Ni2SeS in Cmm2, at 300 K by r²SCAN (remark: metallic, and in good metals electrons carry most of the heat; the lattice part leaves out scattering by electrons, so may be too high) -> lattice thermal conductivity (a) 2.5 W/(m K), lattice thermal conductivity (b) 2.7 W/(m K), lattice thermal conductivity (c) 2.5 W/(m K)
Ga2BaSiS6 in P1, evaluated at temperature T = 600 K by r²SCAN -> lattice thermal conductivity 0.61 W/(m K), isotopically pure lattice thermal conductivity 0.61 W/(m K), lattice thermal conductivity in 100 nm grains 0.55 W/(m K), lattice thermal diffusivity 0.35 mm²/s, isochoric heat capacity 1.72 MJ/(m³ K), heat capacity weighted anharmonic linewidth percent of frequency 5.0
MoGdO4F in P21/c, evaluated at temperature T = 300 K by r²SCAN -> lattice thermal conductivity (a) 2.1 W/(m K), lattice thermal conductivity (b) 1.8 W/(m K), lattice thermal conductivity (c) 2.4 W/(m K)
K4Na2TeO6 in P21/c, at 300 K by r²SCAN -> lattice thermal conductivity (a) 1.4 W/(m K), lattice thermal conductivity (b) 1.4 W/(m K), lattice thermal conductivity (c) 1.6 W/(m K)
IrSe2F in C2/m, evaluated at temperature T = 300 K by r²SCAN -> lattice thermal conductivity (a) 20 W/(m K), lattice thermal conductivity (b) 10 W/(m K), lattice thermal conductivity (c) 16 W/(m K)
TlCuZrS3 in Cmcm, at 300 K by r²SCAN -> lattice thermal conductivity (a) 2.5 W/(m K), lattice thermal conductivity (b) 0.44 W/(m K), lattice thermal conductivity (c) 2.0 W/(m K)
Ga2Cu2Se3S in C2, evaluated at temperature T = 600 K by r²SCAN -> lattice thermal conductivity 3.2 W/(m K), isotopically pure lattice thermal conductivity 3.2 W/(m K), lattice thermal conductivity in 100 nm grains 1.8 W/(m K), lattice thermal diffusivity 1.6 mm²/s, isochoric heat capacity 1.94 MJ/(m³ K), heat capacity weighted anharmonic linewidth percent of frequency 5.6
CeMnAsO in P4/nmm, at 300 K by r²SCAN -> lattice thermal conductivity (a) 10 W/(m K), lattice thermal conductivity (b) 10 W/(m K), lattice thermal conductivity (c) 3.8 W/(m K)
LaGeS3 in P21/c, evaluated at temperature T = 600 K by r²SCAN -> lattice thermal conductivity 0.79 W/(m K), isotopically pure lattice thermal conductivity 0.79 W/(m K), lattice thermal conductivity in 100 nm grains 0.68 W/(m K), lattice thermal diffusivity 0.47 mm²/s, isochoric heat capacity 1.68 MJ/(m³ K), heat capacity weighted anharmonic linewidth percent of frequency 5.8
SrLiPO4 in P61, evaluated at temperature T = 300 K by r²SCAN -> lattice thermal conductivity (a) 1.5 W/(m K), lattice thermal conductivity (b) 1.5 W/(m K), lattice thermal conductivity (c) 2.0 W/(m K)
cubic perovskite SrSiO3, evaluated at temperature T = 300 K by r²SCAN -> lattice thermal conductivity 17 W/(m K), isotopically pure lattice thermal conductivity 17 W/(m K), lattice thermal conductivity in 100 nm grains 11 W/(m K), lattice thermal diffusivity 5.6 mm²/s, isochoric heat capacity 3.07 MJ/(m³ K), heat capacity weighted anharmonic linewidth percent of frequency 2.0
ZrGe2O6 in P-31m, evaluated at temperature T = 600 K by r²SCAN -> lattice thermal conductivity (a) 8.4 W/(m K), lattice thermal conductivity (b) 8.4 W/(m K), lattice thermal conductivity (c) 7.5 W/(m K)
CuSc5S8 (copper scandium sulfide) in F-43m, evaluated at temperature T = 600 K by r²SCAN -> lattice thermal conductivity 2.1 W/(m K), isotopically pure lattice thermal conductivity 2.2 W/(m K), lattice thermal conductivity in 100 nm grains 1.6 W/(m K), lattice thermal diffusivity 1.1 mm²/s, isochoric heat capacity 1.91 MJ/(m³ K), heat capacity weighted anharmonic linewidth percent of frequency 4.7
Cs2NaScP2 (cesium sodium scandium phosphide) in Ibam, evaluated at temperature T = 300 K by r2SCAN+rVV10 -> lattice thermal conductivity 1.7 W/(m K), isotopically pure lattice thermal conductivity 1.7 W/(m K), lattice thermal conductivity in 100 nm grains 1.4 W/(m K), lattice thermal diffusivity 1.4 mm²/s, isochoric heat capacity 1.27 MJ/(m³ K), heat capacity weighted anharmonic linewidth percent of frequency 2.0
CuAg2AsS4 in I-4, evaluated at temperature T = 300 K by r²SCAN -> lattice thermal conductivity (a) 0.47 W/(m K), lattice thermal conductivity (b) 0.47 W/(m K), lattice thermal conductivity (c) 0.39 W/(m K)
Li4OsH6 (lithium osmium hydride) in R-3c, evaluated at temperature T = 300 K by r²SCAN -> lattice thermal conductivity (a) 3.7 W/(m K), lattice thermal conductivity (b) 3.7 W/(m K)
Li4NH in I41/a, evaluated at temperature T = 300 K by r²SCAN -> lattice thermal conductivity (a) 7.9 W/(m K), lattice thermal conductivity (b) 7.9 W/(m K), lattice thermal conductivity (c) 7.7 W/(m K)
Hg2SiTe4 in I-4, at 300 K by r2SCAN+rVV10 -> lattice thermal conductivity (a) 1.3 W/(m K), lattice thermal conductivity (b) 1.3 W/(m K), lattice thermal conductivity (c) 0.88 W/(m K)
CuMgRhO4 (copper magnesium rhodium oxide) in Imma, evaluated at temperature T = 300 K by r²SCAN -> lattice thermal conductivity 21 W/(m K), isotopically pure lattice thermal conductivity 21 W/(m K), lattice thermal conductivity in 100 nm grains 9.5 W/(m K), lattice thermal diffusivity 7.2 mm²/s, isochoric heat capacity 2.93 MJ/(m³ K), heat capacity weighted anharmonic linewidth percent of frequency 1.2
BaCr2S4 in Pmmn, at 300 K by r²SCAN -> lattice thermal conductivity 6.0 W/(m K), isotopically pure lattice thermal conductivity 6.1 W/(m K), lattice thermal conductivity in 100 nm grains 4.2 W/(m K), lattice thermal diffusivity 3.6 mm²/s, isochoric heat capacity 1.64 MJ/(m³ K), heat capacity weighted anharmonic linewidth percent of frequency 0.84
Sr4OBr6 in P63mc, evaluated at temperature T = 600 K by r2SCAN+rVV10 -> lattice thermal conductivity 0.53 W/(m K), isotopically pure lattice thermal conductivity 0.53 W/(m K), lattice thermal conductivity in 100 nm grains 0.50 W/(m K), lattice thermal diffusivity 0.37 mm²/s, isochoric heat capacity 1.43 MJ/(m³ K), heat capacity weighted anharmonic linewidth percent of frequency 7.6
Si2Se in Cmcm, evaluated at temperature T = 600 K by r2SCAN+rVV10 -> lattice thermal conductivity 9.2 W/(m K), isotopically pure lattice thermal conductivity 9.4 W/(m K), lattice thermal conductivity in 100 nm grains 6.5 W/(m K), lattice thermal diffusivity 5.3 mm²/s, isochoric heat capacity 1.73 MJ/(m³ K), heat capacity weighted anharmonic linewidth percent of frequency 1.5
CaCuO2 in P4/mmm, at 300 K by r²SCAN -> lattice thermal conductivity (a) 12 W/(m K), lattice thermal conductivity (b) 12 W/(m K), lattice thermal conductivity (c) 7.7 W/(m K)
Cu3MgFe2O8 (copper magnesium iron oxide) in R-3m, evaluated at temperature T = 600 K by r2SCAN+U (remark: metallic, and in good metals electrons carry most of the heat; the lattice part leaves out scattering by electrons, so may be too high) -> lattice thermal conductivity (a) 4.8 W/(m K), lattice thermal conductivity (b) 4.8 W/(m K), lattice thermal conductivity (c) 5.3 W/(m K)
Mn2In2O7 in Fd-3m, at 300 K by r2SCAN+U -> lattice thermal conductivity 3.4 W/(m K), isotopically pure lattice thermal conductivity 3.4 W/(m K), lattice thermal conductivity in 100 nm grains 2.7 W/(m K), lattice thermal diffusivity 1.2 mm²/s, isochoric heat capacity 2.95 MJ/(m³ K), heat capacity weighted anharmonic linewidth percent of frequency 4.3
SrNb2O4 (strontium niobium oxide) in Pbcm, evaluated at temperature T = 600 K by r²SCAN -> lattice thermal conductivity 9.9 W/(m K), isotopically pure lattice thermal conductivity 10 W/(m K), lattice thermal conductivity in 100 nm grains 8.0 W/(m K), lattice thermal diffusivity 3.5 mm²/s, isochoric heat capacity 2.87 MJ/(m³ K), heat capacity weighted anharmonic linewidth percent of frequency 1.1
Na3IrO4 (sodium iridium oxide) in Cmmm, evaluated at temperature T = 600 K by r²SCAN -> lattice thermal conductivity 3.8 W/(m K), isotopically pure lattice thermal conductivity 3.8 W/(m K), lattice thermal conductivity in 100 nm grains 3.1 W/(m K), lattice thermal diffusivity 1.1 mm²/s, isochoric heat capacity 3.37 MJ/(m³ K), heat capacity weighted anharmonic linewidth percent of frequency 7.1
Zn2SnSe4 (zinc tin selenide) in I-4, evaluated at temperature T = 600 K by r2SCAN+rVV10 -> lattice thermal conductivity 2.9 W/(m K), isotopically pure lattice thermal conductivity 3.0 W/(m K), lattice thermal conductivity in 100 nm grains 2.0 W/(m K), lattice thermal diffusivity 1.8 mm²/s, isochoric heat capacity 1.63 MJ/(m³ K), heat capacity weighted anharmonic linewidth percent of frequency 2.5
SrZrO3 (strontium zirconium oxide) in Pnma, evaluated at temperature T = 300 K by r²SCAN -> lattice thermal conductivity 3.8 W/(m K), isotopically pure lattice thermal conductivity 3.9 W/(m K), lattice thermal conductivity in 100 nm grains 2.9 W/(m K), lattice thermal diffusivity 1.6 mm²/s, isochoric heat capacity 2.45 MJ/(m³ K), heat capacity weighted anharmonic linewidth percent of frequency 3.1 [experiment: thermal conductivity = 2.26 W/(m K) (ceramic, 298.2 K, 88% dense)]
CuCdGaS3 (copper cadmium gallium sulfide) in Cm, evaluated at temperature T = 300 K by r²SCAN -> lattice thermal conductivity 6.2 W/(m K), isotopically pure lattice thermal conductivity 6.3 W/(m K), lattice thermal conductivity in 100 nm grains 2.9 W/(m K), lattice thermal diffusivity 3.4 mm²/s, isochoric heat capacity 1.83 MJ/(m³ K), heat capacity weighted anharmonic linewidth percent of frequency 2.4
Gd2Hf2O7 (gadolinium hafnium oxide) in C2/m, evaluated at temperature T = 300 K by r²SCAN -> lattice thermal conductivity 5.7 W/(m K), isotopically pure lattice thermal conductivity 5.7 W/(m K), lattice thermal conductivity in 100 nm grains 3.8 W/(m K), lattice thermal diffusivity 2.9 mm²/s, isochoric heat capacity 1.99 MJ/(m³ K), heat capacity weighted anharmonic linewidth percent of frequency 2.4 [experiment: Gd2Hf2O7 (Fd-3m): thermal conductivity = 1.8 W/(m K) (polycrystal, 295 K)]
La2MgZrO6 (lanthanum magnesium zirconium oxide) in P21/c, evaluated at temperature T = 300 K by r²SCAN -> lattice thermal conductivity 3.8 W/(m K), isotopically pure lattice thermal conductivity 3.8 W/(m K), lattice thermal conductivity in 100 nm grains 2.5 W/(m K), lattice thermal diffusivity 1.5 mm²/s, isochoric heat capacity 2.54 MJ/(m³ K), heat capacity weighted anharmonic linewidth percent of frequency 2.9